{"compound": "KNa3WO5", "space_group": "C2/m", "method": "r²SCAN", "volume [Å³/atom]": 14.6, "expt.": "volume = 15.13 Å³/atom (diffraction)"}
{"compound": "InO", "space_group": "I4/mmm", "method": "r2SCAN+U", "volume [Å³/atom]": 18.2}
{"compound": "AsBiCrO₆", "space_group": "C2", "method": "r2SCAN+U", "volume [Å³/atom]": 11.8}
{"compound": "wurtzite MgTe", "method": "PBEsol", "volume [Å³/atom]": 33.4, "expt.": "volume = 32.42 Å³/atom (diffraction)"}
{"compound": "Bi₂CaOTi₂", "space_group": "P4/mmm", "method": "r²SCAN", "volume [Å³/atom]": 22.3}
{"compound": "Ca3C3Se", "space_group": "P3m1", "method": "r²SCAN", "volume [Å³/atom]": 20.7}
{"compound": "UCu5", "space_group": "F-43m", "method": "r²SCAN", "volume [Å³/atom]": 14.4}
{"compound": "Cu₃Ta₂Ti₂", "space_group": "P3m1", "method": "LDA", "volume [Å³/atom]": 14.0}
{"compound": "Br₆CsTl₃", "space_group": "P2₁/c", "method": "r2SCAN+rVV10", "volume [Å³/atom]": 36.4}
{"compound": "Mg₂SnTi", "space_group": "P4/mmm", "method": "AM05", "volume [Å³/atom]": 19.5}
{"compound": "Ga2O3", "space_group": "P63/mmc", "method": "MACE-MPA-0+D3(BJ) (machine-learned potential)", "volume [Å³/atom]": 10.4, "expt.": "Ga2O3 (C2/m): volume = 10.44 Å³/atom (273 K, diffraction)"}
{"compound": "AlGaMgTe₄", "space_group": "I4̄", "method": "r2SCAN+rVV10", "volume [Å³/atom]": 32.0}